DFT results

With r2SCAN meta-GGA, we obtain for Cu₂O(SeO₄) (space group No. 15) an effective electron mass at 4° to the ab-plane normal of 1.2 m₀, a b-axis electron effective mass of 1.2 m₀ and an effective electron mass at 4° to the a direction of 3.1 m₀.
With r2SCAN+rVV10, we obtain for Rb₃Ho₂YSe₆ (space group No. 12) a hole mass along the a-axis of 0.52 m₀, a b-axis hole mass mh,b of 0.52 m₀ and a mh* (⊥ ab plane) of 3.5 m₀.
With r2SCAN meta-GGA, we obtain for Sr₄Pt₃Cu (space group No. 25) a C11 of 73.9 GPa, a C12 of 34.8 GPa, a C13 of 32.4 GPa, a C22 of 80.4 GPa, a C23 of 39.8 GPa and a C33 of 74.2 GPa.
With r2SCAN meta-GGA, we obtain for Cs₂Ru₂OF₁₀ (space group No. 13) a theoretical band gap of 1.98 eV.
With r2SCAN meta-GGA, we obtain for Na₅Am₃O₈ (space group No. 166) a theoretical band gap of 0.00 eV.
Calculations on Y3MgZn2 (space group P4/mmm) with r2SCAN meta-GGA yield a free-carrier plasma energy without interband screening of 3.05 eV, a minimum principal-axis bare plasma energy ħω_p,min of 2.99 eV, a lowest plasmon energy of 12.30 eV, a LSPR quality factor −ε′/ε″ (λ = 633 nm) of 0.11, a fraction of incident sunlight absorbed by an opaque specimen of 44 % and a luminous transmittance of a 10 nm thick film of 27 %.
With MS0, we obtain for MgBe₃O₄ (space group No. 8) an electron effective mass m* of 0.49 m₀.
With r2SCAN meta-GGA, we obtain for Ba8V7O22 (space group R-3m) a crystal density of 5.42 g/cm³, a decomposition energy (negative if stable) of 0 meV per atom and an E_coh of 6.05 eV per atom.
With HSEsol, we obtain for cubic EuTiO₃ an isotropic shear modulus of 128 GPa, an E_iso of 319 GPa, a polycrystalline Poisson's ratio ν of 0.246, an elastic stiffness c11 of 390 GPa, an elastic stiffness c12 of 119 GPa and an elastic stiffness c13 of 119 GPa. Experiment gives it a Young's modulus of 280 GPa (from the resonant ultrasound elastic moduli of Li et al.), a C11 of 307.2 GPa (cubic perovskite, single crystal, 288 K, resonant ultrasound spectroscopy) and a C12 of 107.1 GPa (at 288 K, by resonant ultrasound spectroscopy, on a single crystal).
With r2SCAN+rVV10, we obtain for a film of Mo(110) on Mg-terminated cubic perovskite-structured KMgF₃(001) (remark: this method failed a lab check: a work of adhesion's change between two substrates) a work of separation of 0.58 J/m^2, a work of adhesion (lesser of the work of separation and twice the metal surface energy) of 0.58 J/m^2 and a Young contact angle θY of 146 °.
With DFT (PBEsol), we obtain for CeCoSb2 (space group P4/nmm) an electronic density of states near the Fermi level (within about 0.2 eV) of 0.993 states/eV per atom, a spin polarization around the Fermi energy of -8.06 % and a maximum atom-resolved spin moment of 1.002 μ_B.
Calculations on Y₆Mg₂₃Ga (space group No. 225) with r2SCAN meta-GGA yield an electric field gradient Vzz at Y of -1.06 ×10²¹ V/m², an asymmetry parameter of the electric field gradient at Y of 0.00 and an electric field gradient Vzz at Ga of 0.00 ×10²¹ V/m².
With r2SCAN with hybrid band edges, we obtain for amorphous HfO2 on SiGe (remark: a learned potential made the glass; this method failed its lab check) an electron barrier height of 1.973 eV and a hole barrier height of 3.378 eV.
With r2SCAN+rVV10, we obtain for Y₆IrBi₂ (space group No. 189) an elastic shear modulus of 29.4 GPa, a Young's modulus of 76.9 GPa, a Poisson's coefficient ν of 0.31, a crystal density of 7.55 g/cm³, a bulk modulus of 67.2 GPa and a universal anisotropy index A^U of 0.95.
With r2SCAN meta-GGA, we obtain for Ta₃In (space group No. 123) a ρλ figure of merit along the worst transport axis of 25.7 ×10⁻¹⁶ Ω m².
Calculations on a niobium-on-tin substitution in 4H-SnS₂ with r2SCAN+rVV10 with HSE06 band edges yield a no. of unpaired electrons for defect charge +1 of 0.00 and a no. of unpaired electrons for defect charge 0 of 1.